Computed values

Crystal & Symmetry & Case & Functional & Remark & Result & experiment \\
\hline
Co1 Fe1 Li1 O4 & No. 74 & - & r²SCAN+U & - & average volume of lithium atoms by Bader partitioning 3.0 Å³; average volume of cobalt atoms by Bader partitioning 7.2 Å³; average volume of iron atoms by Bader partitioning 6.7 Å³; average volume of oxygen atoms by Bader partitioning 11.8 Å³ & - \\
melilite-type Ba2CdGe2O7 & - & - & DFT (r2SCAN) & - & calculated minimum direct band gap 3.65 eV & - \\
Bi2 S4 Sb4 Te5 & No. 8 & 2D sheet, 2-layer slab & HSE06+D3(BJ) & doubtful & CBM depth below vacuum 4.55 eV & - \\
HgF (mercurous fluoride) & No. 139 & - & DFT (r2SCAN) & - & E_f -1.36 eV per atom & formation enthalpy = -485 kJ/mol for Hg2F2 (298 K) \\
Ag2 Ga1 Sc1 Se4 & No. 82 & - & r²SCAN+rVV10 & without LO-TO splitting & highest phonon wavenumber at q = 0 (without LO–TO splitting) 283 cm-1 & - \\
Zn3WN4 & Pmn21 & W on Zn's site, site 4b at 0.25 0.33 0.5 & r²SCAN with HSE06 band edges & - & (+1/0) CTL above the VBM 2.55 eV; donor ionization energy (+1/0) 1.30 eV; acceptor ionization energy (0/−1) 2.71 eV; (0/−1) CTL below the CBM 1.13 eV; (−1/−2) CTL above the VBM 3.21 eV & - \\
Cs1 P1 Pb1 S4 & No. 62 & - & r²SCAN+rVV10 & - & mean atomic volume 27.6 Å3/atom & volume = 28.09 Å³/atom (293 K, diffraction) \\
Sb2Te3 (antimony(III) telluride) & No. 62 & spin-restricted & r²SCAN+rVV10 & - & volumetric mass density 6.18 g/cc; cohesive energy per atom 2.72 eV per atom & Sb2Te3 (R-3m): cohesive energy = 2.53 eV per atom (heats of formation); Sb2Te3 (rhombohedral, R-3m): density = 6.5 g/cm³ \\
Sr2NiPt4Si3 & P-4m2 & - & DFT (r2SCAN) & - & intraband plasma frequency 3.45 eV; RMS Fermi velocity 4.00 ×10⁵ m/s; interconnect figure of merit ρλ 18.0 ×10⁻¹⁶ Ω m²; ωp,min 1.83 eV; Drude plasma energy (maximum over directions) 4.02 eV; ρ0λ along the best axis 13.5 ×10⁻¹⁶ Ω m² & - \\
P63/mmc Mg(10-11) on I4/mcm BaTe2(101) & - & - & r²SCAN+rVV10 & this method failed a lab check: work of separation & work of separation 1.24 J m⁻² & - \\
Sc2 Sn1 Y1 & No. 123 & - & DFT (r2SCAN) & - & unscreened Drude plasma energy 3.13 eV; smallest principal Drude plasma energy ħω_p 2.93 eV; position of the lowest plasmon resonance 13.76 eV; total solar absorptance of an opaque surface 50 %; visible light transmittance of a 10 nm film 31 %; hyperbolic bandwidth 0.00 eV & - \\
Ba4 Bi2 O1 & No. 107 & - & r²SCAN shifted to the HSE06 gap+SOC & - & calculated absorption onset relative to the band gap 0.15 eV; energy at which direct absorption first reaches 10 per micrometre 1.69 eV; 589 nm absorption coefficient due to k-conserving transitions 24 per μm; ideal solar cell efficiency η (thickness L = 0.5 μm, direct absorption) 15.7 % & - \\